compound & space group & system & observed & functional & remark & result \\
\hline
C49 ZrSi$_2$(010) on a hexagonal YCuO$_2$(10$\bar{1}$0) substrate & - & - & - & r²SCAN+rVV10 & - & minimum atom–atom distance between film and substrate 2.08 Å; dipole-induced potential shift at the interface 0.11 eV \\
C$_{22}$H$_{32}$S$_4$ & P$\bar{1}$ & - & - & r²SCAN+rVV10 & - & bulk modulus K 13 GPa \\
CoCu$_2$SeO$_6$ & C2/c & - & - & r²SCAN+U & - & ⟨V$_{Bader}$⟩(Cu) 10.3 Å3; ⟨V$_{Bader}$⟩(Co) 8.7 Å3; ⟨V$_{Bader}$⟩(Se) 6.7 Å3; ⟨V$_{Bader}$⟩(O) 11.4 Å3 \\
Y3TaO7 & C2221 & O vacancy, site 8c at 0.18 0.37 0.54 & - & r²SCAN with HSE06 band edges & further charges may be stable & ZPL (h⁺ capture at q = -1) 3.96 eV; lattice relaxation energy for hole capture by the -1 charge state 0.73 eV; average phonon energy for hole capture in charge state -1 61 meV; classical NMP hole-capture barrier (initial charge state -1) 3.56 eV; PL band maximum ħω_max for radiative capture of a VBM hole in charge state -1 3.23 eV; free-to-bound emission linewidth at 300 K (hole capture in charge state -1) 0.55 eV \\
hexagonal boron nitride & - & boron vacancy, in the growth regime where the defect forms most readily & - & r²SCAN+rVV10 with HSE06 band edges & The perfect crystal gains by a distortion that a defect or a carrier set off in another calculation, so it is probably unstable at 0 K, and these numbers are for the undistorted form & formation energy at the VBM for charge state -3 19.91 eV \\
Mg-Au-Ga compound Mg$_4$AuGa & R$\bar{3}$m & - & - & r²SCAN & - & reflectivity (450 nm) 61 %; reflectivity (550 nm) 40 %; reflectivity (633 nm) 73 %; reflectivity (650 nm) 75 % \\
B$_{27}$-TiB(001)/tetragonal AcOBr(001) & - & - & - & r²SCAN+rVV10 with HSE06 band edges & this method failed a lab check: a barrier's change between two metals on one substrate & n-SBH 0.95 eV; p-SBH 4.24 eV \\
Mg-Zr-Rh compound Mg$_3$ZrRh$_3$ & Cmmm & - & - & r²SCAN & - & Zr 4d partial density of states at the Fermi level per eV per Zr atom 0.58; Rh 4d partial density of states at the Fermi level per eV per Rh atom 0.21 \\
Co2HoGe2 & #139 & - & - & r²SCAN & - & reflectivity (450 nm) 43 %; reflectivity (550 nm) 41 %; reflectivity (633 nm) 45 %; reflectivity (650 nm) 45 % \\
barium neptunium fluoride Ba$_3$NpF$_{10}$ & Cmcm & - & - & r²SCAN+U & - & magnitude of m$_s$(Np) with SOC 2.46 Bohr magnetons; net spin moment with SOC 2.87 μB per formula unit \\
ytterbium chromium oxide Yb$_2$CrO$_6$ & C2/c & - & - & r²SCAN & the magnetic order is undecided & maximum local magnetic moment 0.91 Bohr magnetons; saturation magnetization 0.22 T; energy by which FM order is favored over the best competing order 0.0 meV per magnetic atom \\
barium zinc silicide Ba$_3$Zn$_4$Si$_2$ & C2/m & - & - & r²SCAN & - & net magnetization 0.07 μ_B/atom \\
CsSbO$_5$H$_4$ & P$\bar{1}$ & - & - & r²SCAN & - & principal component of the electric field gradient at the cesium site 1.28 ×10²¹ V/m²; Cs quadrupolar asymmetry parameter η$_Q$ 0.75; magnitude of e²qQ/h at the Cs site 0.106 MHz; maximum cesium nuclear quadrupole resonance (NQR) frequency 0.021 MHz; principal component of the electric field gradient at the antimony site 5.17 ×10²¹ V/m²; Sb quadrupolar asymmetry parameter η$_Q$ 0.87 \\
hexagonal MoS$_2$(0001) covered by tetragonal ZnF$_2$(101) & - & - & - & r²SCAN+rVV10 with HSE06 band edges & - & ΔE$_v$ (ZnF$_2$ relative to MoS$_2$) -3.69 eV; ΔE$_c$ (ZnF$_2$ relative to MoS$_2$) 1.02 eV \\
Hf-Ir-Cu-Al compound HfIrCuAl & F$\bar{4}$3m & (110) face, 4.4 Å thick & - & r²SCAN+SOC & - & calculated E$_{gap}$ 0.00 eV \\
Pd-Pt-Au compound PdPt$_2$Au & R$\bar{3}$m & - & - & r²SCAN & - & saturation magnetization 0.15 T; spin polarization P at the Fermi energy -38 % \\
lead bismuth fluoride PbBi$_2$F$_8$ & C2/m & - & - & r²SCAN & - & mean Bader effective charge Q$_B$ of Pb 1.67 e; mean Bader effective charge Q$_B$ of Bi 2.28 e; mean Bader effective charge Q$_B$ of F -0.78 e \\
VTe (vanadium monotelluride) & P4/nmm & 600 K & - & r²SCAN+rVV10 & - & cutoff frequency for 50% of the phonon heat transport 47 cm⁻¹; cutoff frequency for 90% of the phonon heat transport 213 cm⁻¹ \\
Pd$_2$O$_3$ (palladium(III) oxide) & Cmmm & - & - & r²SCAN & - & number of electrons in occupied 4d states per Pd atom 8.2; Pd 4d-band center vs. E$_F$ (occupied states) -3.46 eV; number of electrons in occupied 2p states per O atom 4.8; O 2p-band center vs. E$_F$ (occupied states) -4.64 eV \\
Y$_6$Ge$_2$SiTe$_3$ & C2/m & - & - & r²SCAN+rVV10 & - & elastic stiffness constant C$_{46}$ -8.1 GPa \\
Sr-La-Ga compound SrLa$_2$Ga$_6$ & P6/mmm & - & - & r²SCAN & - & magnitude of e²qQ/h at the La site 13.9 MHz; maximum lanthanum nuclear quadrupole resonance (NQR) frequency 2.98 MHz; principal component of the electric field gradient at the gallium site 0.91 ×10²¹ V/m²; Ga quadrupolar asymmetry parameter η$_Q$ 0.76; magnitude of e²qQ/h at the Ga site 3.78 MHz; maximum gallium nuclear quadrupole resonance (NQR) frequency 2.06 MHz \\
CsCuZrSe3 & Cmcm & - & - & r²SCAN+rVV10 & - & net magnetization 0.00 μ_B/atom \\
orthorhombic perovskite calcium zirconate & - & r2SCAN-optimized structure & bulk modulus = 154 GPa (high-pressure diffraction) & AFQMC, under hydrostatic pressure & in a supercell of 20 atoms, carried to the infinite crystal by the RPA & bulk modulus K 170 GPa \\
B3 magnesium telluride & - & antimony substitutional on tellurium & - & r²SCAN+rVV10 with HSE06 band edges & - & charge-state transition level (2+/+) referenced to the VBM 0.06 eV; charge-state transition level (2+/+) under the CBM 3.28 eV; charge-state transition level (+/0) referenced to the VBM 0.57 eV; charge-state transition level (+/0) under the CBM 2.76 eV; charge-state transition level (0/−) referenced to the VBM 1.27 eV; charge-state transition level (0/−) under the CBM 2.06 eV \\
Nb5Ge3 & I4/mcm & (101) surface, ending in half a plane of Nb over Ge & - & r²SCAN & - & work function φ 4.03 eV \\
fcc Pt(111) on a hexagonal Si$_3$N$_4$(0001) substrate & - & - & - & r²SCAN+rVV10 & this method failed a lab check: work of separation & interface separation energy 3.27 J/m2 \\
zirconium gallium phosphide Zr$_6$GaP$_2$ & P$\bar{6}$2m & - & - & r²SCAN & - & principal component of the electric field gradient at the gallium site -5.01 ×10²¹ V/m²; Ga quadrupolar asymmetry parameter η$_Q$ 0.00; magnitude of e²qQ/h at the Ga site 20.7 MHz; maximum gallium nuclear quadrupole resonance (NQR) frequency 10.4 MHz; principal component of the electric field gradient at the phosphorus site 1.22 ×10²¹ V/m²; P quadrupolar asymmetry parameter η$_Q$ 0.00 \\
Sc-Ti-Ir compound ScTiIr & P$\bar{6}$2m & - & - & r²SCAN & - & imaginary part of the dielectric constant due to interband transitions at 0.5 eV 46; imaginary part of the dielectric constant due to interband transitions at 0.75 eV 26; imaginary part of the dielectric constant due to interband transitions at 1 eV 24; imaginary part of the dielectric constant due to interband transitions at 1.25 eV 21; imaginary part of the dielectric constant due to interband transitions at 1.5 eV 20; imaginary part of the dielectric constant due to interband transitions at 2 eV 17 \\
RuTl$_2$Br$_2$F$_4$ & P$\bar{1}$ & - & - & r²SCAN & - & conduction-band effective mass along the [101] axis 4.6 m0 \\
copper chromium tantalum sulfide Cu$_2$Cr$_3$TaS$_8$ & P2/m & cadmium substitutional on copper, 1 of 4 replaced & - & HSE & not the ground state & N(E) within ~0.4 eV of E$_F$ 0.034 states/eV per atom; spin polarization near the Fermi level -95.14 %; net spin magnetisation per cell 17 Bohr magnetons; maximum local spin moment 2.970 Bohr magnetons \\
CaPdB$_2$O$_6$ & R$\bar{3}$ & 300 K & - & r²SCAN & - & median free path of the heat carriers 53 nm; median group velocity of heat-carrying phonons 3.7 km s⁻¹; median lifetime of heat-carrying phonons 12 ps \\
1T-SiTe2 & P-3m1 & -2.4% uniaxial strain along [1-100] & - & LDA & - & N(E) within ~0.2 eV of E$_F$ 0.444 states/eV per atom; mean Fermi velocity ⟨v$_F$⟩ 5.814 10⁵ m/s; elastic strain energy 2.996 meV atom⁻¹; axial stress under uniaxial loading (tensile positive) -1.201 GPa \\